We ran r²SCAN on Sr2CuO4 [I4/mmm, #139] and found that its λ is 0.27, its relative contribution of the three lowest phonon branches to λ is 4 %, its T_c is 0.00 K, its anisotropic T_c is 0.00 K, its electronic specific heat coefficient γ including electron-phonon enhancement is 3.2 mJ/(K² mol of formula units) and its total density of states at E_F (spin up + spin down) is 0.15 per eV per atom. When Sr2CuO4 (I4/mmm) is measured, the superconducting temperature is 95 K (maximum Tc, oxygen content 4-δ).
We ran r²SCAN on Co2Al9 [P2_1/c, #14] and found that its λ is 0.27, its relative contribution of the three lowest phonon branches to λ is 8 %, its T_c is 0.00 K, its anisotropic T_c is 0.00 K, its electronic specific heat coefficient γ including electron-phonon enhancement is 8.1 mJ/(K² mol of formula units) and its total density of states at E_F (spin up + spin down) is 0.25 per eV per atom.
We ran r²SCAN on LuGa3 [Pm-3m] and found that its λ is 0.62, its relative contribution of the three lowest phonon branches to λ is 34 %, its T_c is 2.5 K, its anisotropic T_c is 2.7 K, its T_c^McMillan is 2.8 K and its Allen–Dynes T_c is 2.8 K. As measured, it has an electron–phonon coupling constant of 0.55 (cubic AuCu3-type, single crystal, by McMillan's formula, specific heat with McMillan inversion) and a superconducting temperature of 2.3 K.
We ran r²SCAN on InSb-IV [Cmcm] and found that its λ is 0.92, its relative contribution of the three lowest phonon branches to λ is 23 %, its T_c is 4.0 K, its anisotropic T_c is 4.0 K, its T_c^McMillan is 4.2 K and its Allen–Dynes T_c is 4.4 K. In experiments on InSb (like A5), the superconducting temperature is 4.8 K (metastable, quenched from 170 kbar into liquid nitrogen).
When ScRhGa5 [P4/mmm, #123] is calculated with r²SCAN, the λ is 0.38, the relative contribution of the three lowest phonon branches to λ is 24 %, the T_c is 0.18 K, the anisotropic T_c is 0.18 K, the T_c^McMillan is 0.21 K and the Allen–Dynes T_c is 0.21 K.
When Nb2Sn [I4/mmm] is calculated with r²SCAN, the λ is 0.29, the relative contribution of the three lowest phonon branches to λ is 34 %, the T_c is 0.00 K, the anisotropic T_c is 0.00 K, the electronic specific heat coefficient γ including electron-phonon enhancement is 3.9 mJ/(K² mol of formula units) and the total density of states at E_F (spin up + spin down) is 0.42 per eV per atom.
We ran PBEsol on Cr2VTe4 [C2/m, #12] and found that its electron-phonon mass enhancement parameter λ of minority-spin carriers is 0.63 and its transport e-ph coupling strength of minority-spin electrons is 0.64.
We ran PBEsol on ScCoB4 [Pbam, #55] and found that its λ is 0.35, its relative contribution of the three lowest phonon branches to λ is 4 %, its T_c is 0.27 K, its anisotropic T_c is 0.47 K, its T_c^McMillan is 0.31 K and its Allen–Dynes T_c is 0.31 K.
We ran PBEsol + SOC on Ca3Ir4Ge4 [I-43m, #217] and found that its λ is 0.68, its relative contribution of the three lowest phonon branches to λ is 22 %, its T_c is 3.1 K, its anisotropic T_c is 3.6 K, its T_c^McMillan is 3.6 K and its Allen–Dynes T_c is 3.7 K. In experiments on Ca3Ir4Ge4 (I-43m), the superconducting temperature is 1.8 K (roughly, from the heat capacity, on a polycrystal).
When La3Sn7 [Cmmm, #65] is calculated with r²SCAN, the λ is 0.97, the relative contribution of the three lowest phonon branches to λ is 55 %, the T_c is 2.1 K, the anisotropic T_c is 2.3 K, the T_c^McMillan is 2.4 K and the Allen–Dynes T_c is 2.6 K.
We ran r²SCAN on SrPd5Ge2 [Immm, #71] and found that its λ is 0.39, its relative contribution of the three lowest phonon branches to λ is 39 %, its T_c is 0.15 K, its anisotropic T_c is 0.24 K, its T_c^McMillan is 0.17 K and its Allen–Dynes T_c is 0.18 K.
We ran r²SCAN on Y3NiAl3Ge2 [P-62m, #189] and found that its λ is 0.40, its relative contribution of the three lowest phonon branches to λ is 15 %, its T_c is 0.39 K, its anisotropic T_c is 0.47 K, its T_c^McMillan is 0.45 K and its Allen–Dynes T_c is 0.46 K.
When Pd3Te4 [Fd-3m, #227] is calculated with r²SCAN, the λ is 0.45, the relative contribution of the three lowest phonon branches to λ is 19 %, the T_c is 0.39 K, the anisotropic T_c is 0.43 K, the T_c^McMillan is 0.47 K and the Allen–Dynes T_c is 0.47 K. Experimentally, Pd1.5Te2 (alloy) has a superconducting temperature of 2.21 K.
When CaZnSn [P6_3mc, #186] is calculated with PBEsol + SOC, the λ is 0.11, the relative contribution of the three lowest phonon branches to λ is 26 %, the T_c is 0.00 K, the anisotropic T_c is 0.00 K, the electronic specific heat coefficient γ including electron-phonon enhancement is 0.93 mJ/(K² mol of formula units) and the total density of states at E_F (spin up + spin down) is 0.12 per eV per atom.